First-principles data

TiTaVC2 (R3m); PET-OMat-S (machine-learned potential) (remark: doubtful: the cell is unstable against strain in DFT); G_VRH: 107.5 GPa; aggregate Young's modulus Y (VRH): 273.6 GPa; elastic constant C11: 396.9 GPa; elastic constant C12: 91.70 GPa; elastic constant C13: 109.3 GPa; elastic constant C33: 385.5 GPa
U3Fe2C5 (I4/mmm); DFT (r2SCAN); maximum local magnetic moment: 2.58 μB; saturation magnetisation μ_0M_s: 0.12 T; magnitude of the spin polarisation of the Fermi-level density of states: 47 %
AgPt (I4₁/amd); DFT (r2SCAN); calculated E_gap: 0.0 eV
BaLiSb (P6₃/mmc); r2SCAN+rVV10; total magnetic moment per atom: 0.0 Bohr magnetons per atom
Ga₂NAs (P4̄m2); hybrid DFT (HSE06); calculated E_gap: 0.0 eV
B2 RuHf; DFT (PBEsol); volumetric mass density: 14.13 g/cm3; ⟨d_NN⟩: 2.774 angstrom; unit cell dimension a: 3.203 angstrom; mean distance d_avg of the 8 nearest atoms from the Hf site: 2.774 angstrom [experiment: a = 3.225 Å (diffraction)]
SbB₃O₆ (C2); LAK; directionally averaged hole effective mass (harmonic mean): 2.469 m_e
FeTiAs (Pnma); DFT (PBE); volumetric mass density: 7.25 g/cm3; decomposition energy (negative if stable): -72 meV per atom; energy of cohesion: 5.08 eV atom⁻¹; N(E_F): 0.78 per eV per atom
VTi₂C₂N (I4mm); DFT (PBEsol); N(E) within ~0.2 eV of E_F: 0.425 states/eV per atom
BiGdBa₂O₆ (C2/m); DFT (PBE); volumetric mass density: 7.39 g/cm3; decomposition energy (negative if stable): -76 meV per atom; energy of cohesion: 5.26 eV atom⁻¹
CsLi2Cl3 (Cmcm); hybrid DFT (HSE06); calculated E_gap: 7.0 eV
PtLiH (P6̄m2); DFT (r2SCAN); line resistivity at 8 nm linewidth and 300 K (square cross-section, r2SCAN): 8.6 μΩ cm
SnGaBaH (P3m1); DFT (r2SCAN); calculated E_g (direct): 0.55 eV
ZnB2N2 (R-3m); r2SCAN+rVV10, from the optical spectrum; plasma frequency of the Drude term: 3.98 eV
wurtzite SiGe (P63mc); Tersoff (force field); atomic volume: 21 A^3/atom
ZrSSe, 2D slab, +3% in-plane biaxial strain; DFT (LDA) (remark: doubtful); conduction band minimum below the vacuum level: 5.1 eV
Ag₄SrAs₂ (R3̄m); DFT (PBE); enthalpy of formation: -0.3 eV atom⁻¹
Cd₂SeBr₂ (R3̄m); r2SCAN+rVV10; calculated E_g (direct): 1.96 eV
NiAgF₅ (C2/c); r2SCAN+U; volumetric mass density: 4.71 g/cm3; decomposition energy (negative if stable): 9 meV per atom
Cu₄Li₄O₅ (I4mm); DFT (r2SCAN); volumetric mass density: 4.45 g/cm3; decomposition energy (negative if stable): 104 meV per atom; energy of cohesion: 4.00 eV atom⁻¹; N(E_F): 0.08 per eV per atom
Na-ordered P2-Co₂NaO₄; r2SCAN+rVV10 (remark: the magnetic order is undecided); maximum local magnetic moment: 0.43 μB; saturation magnetisation μ_0M_s: 0.00 T; magnitude of the spin polarisation of the Fermi-level density of states: 0.0 %; energetic preference for ferromagnetism over the lowest-lying alternative ordering: -1 meV per magnetic atom [experiment: Na0.5CoO2 (alloy, Pmmn): ordered moment = 0.34 μB (for Co, Co1 site (larger moment), low temperature, neutron diffraction)]
SnAg₂Se₃ (Cmc2₁); r2SCAN+rVV10; bulk modulus B: 49 GPa
double perovskite AlNaK₂H₆; DFT (r2SCAN); volumetric mass density: 1.71 g/cm3; decomposition energy (negative if stable): -49 meV per atom; energy of cohesion: 2.38 eV atom⁻¹
PdLaH₄ (P6̄); r2SCAN+rVV10; total magnetic moment per atom: 0.0 Bohr magnetons per atom
VZrSi₂ (P4/mmm); DFT (PBEsol) (remark: doubtful); phonon resistivity ρ_ph perpendicular to c at T = 300 K: 110.9 μΩ cm; phonon contribution to the c-axis resistivity at 300 K: 82.53 μΩ cm; λ_e-ph: 1.175; conduction-electron mean free path at 300 K: 1.814 nm
Co₆WNb (P6̄m2); DFT (PBE); N(E) within ~0.2 eV of E_F: 1.033 states/eV per atom
MnZnS₂ (P3m1); DFT (r2SCAN); volumetric mass density: 3.74 g/cm3; energy of cohesion: 3.69 eV atom⁻¹
Si doped with 3×10¹⁴ cm⁻³ As under −0.4% strain; effective-mass theory with HSE06 parameters and dopant level (remark: the next with an even envelope); energy splitting to the next level: 8.01 meV
rhombohedral Al4C3 (R-3m); hybrid DFT (HSE06); calculated E_gap: 2.2 eV [experiment: band gap = 2.3 eV (single crystal, optical absorption)]
VRbCl₃ (Pm3̄m); r2SCAN+U; volumetric mass density: 3.19 g/cm3; decomposition energy (negative if stable): 41 meV per atom
PbPd₂La (P4/mmm); DFT (LDA); atomic volume: 21 A^3/atom
Cu₄Cs₂O₃ (C2/m); hybrid DFT (HSE06); calculated E_g (direct): 2.39 eV